The first ionisation energy of the radon (Rn) atom is 1037 kJ/mol.

Tables give the first ionisation energy of nitrogen (N) as 1402 kJ/mol.

The element ytterbium (Yb) has a first ionisation energy of 603 kJ/mol.

The element samarium (Sm) has a first ionisation energy of 545 kJ/mol.

The first ionisation energy of zirconium (Zr) is 640 kJ/mol.

The first ionisation energy of cesium (Cs) is 376 kJ/mol.

The first ionisation energy of tellurium (Te) is 869 kJ/mol.

Chlorine (Cl) has a first ionisation energy of 1251 kJ/mol.

The element iron (Fe) has a first ionisation energy of 762 kJ/mol.

In the gas phase, fluorine (F) has a first ionisation energy of 1681 kJ/mol as a free atom.